Mn2Ni3Zn (P4/mmm) | r2SCAN + spin-orbit coupling | magnetic polarization J (spin only): 1.58 T
RbNaReBr6 (#163) | hybrid DFT (HSE06) | computed minimum direct energy gap: 2.97 eV
TiTaFe2 (#123) | DFT (r2SCAN) | elastic shear modulus: 90.8 GPa | Young's modulus of elasticity: 230 GPa | Poisson coefficient: 0.27 | crystal density: 10.3 g/cm^3 | bulk modulus: 165 GPa | universal anisotropy index A^U: 0.05
NbRh (#10) | DFT (PBEsol) | volume: 15 Å3/atom [measured: NbRh (P4/mmm): volume = 15.38 Å³/atom (diffraction)]
Ba2Sr3As4 (#14), point defect C_As, site 4e at 0.0 0.11 0.61 | r2SCAN+rVV10 with HSE06 band edges | (+/0) level relative to the valence band maximum: 0.57 eV | (+/0) level's depth below the conduction band minimum: 0.72 eV | (0/-) level relative to the valence band maximum: 0.97 eV | (0/-) level's depth below the conduction band minimum: 0.32 eV
Y14N9S5 (#166) | DFT (r2SCAN) | compression modulus: 136 GPa
CaFe2O2(AsO4)2 (#12) | r2SCAN+U | principal EFG component Vzz at the Ca site: -3.15 ×10²¹ V/m² | ηQ(Ca): 0.30 | Ca quadrupolar coupling constant CQ (absolute value): 3.11 MHz | highest ν_NQR(Ca): 0.660 MHz | principal EFG component Vzz at the Fe site: -7.01 ×10²¹ V/m² | ηQ(Fe): 0.76
BaSrGdNbO6 (P-1) | DFT (r2SCAN) | Bader partial charge averaged over Ba sites: 1.57 e | Bader partial charge averaged over Sr sites: 1.63 e | Bader partial charge averaged over Gd sites: 2.12 e | Bader partial charge averaged over Nb sites: 2.87 e | Bader partial charge averaged over O sites: -1.36 e
BaSiO3 (P-1) | DFT (r2SCAN) | C44: 18.0 GPa | C55: 15.5 GPa | C66: 29.1 GPa | C14: -3.4 GPa | C15: 2.0 GPa | C16: -11.8 GPa
C10H8N2S (P-1), at 1.5 GPa | r2SCAN+D3(BJ) (remark: doubtful) | hole eff. mass (directional harmonic avg.): 2.927 m_0
V3Mo3Sn2 (#155), 1 + 1 superlattice | DFT (PBEsol) | transverse elastic wave velocity in the polycrystal: 3.286 km s⁻¹ | elastic Debye temperature θD: 439.1 K
Mn2TaAl (#123) | DFT (r2SCAN) | resistivity × MFP, worst axis: 11.9 ×10⁻¹⁶ Ω m² | transport spin polarisation: 25 %
GeSi2 (Pmna), (001) surface, 8.3 Å film, hydrogen-capped | hybrid DFT (HSE06) | computed VBM–CBM gap: 2.0 eV
Sr2ZnGeN (#11) | DFT (r2SCAN) | ⟨V_Bader⟩(Sr): 19.9 Å3 | ⟨V_Bader⟩(Zn): 19.6 Å3 | ⟨V_Bader⟩(Ge): 38.2 Å3 | ⟨V_Bader⟩(N): 18.8 Å3
Sr3Al2O6 (#18) | hybrid DFT (HSE06) | volume: 15 Å3/atom
Hf0.5Zr0.5Se3 (P21/m), random alloy | hybrid DFT (HSE06) | gap from the valence-band maximum to the conduction-band edge at zone-boundary k = (0.5, 0, −0.5): 1.06 eV | gap from the valence-band maximum to the conduction-band edge at zone-boundary k = (0, 0, 0.5): 1.32 eV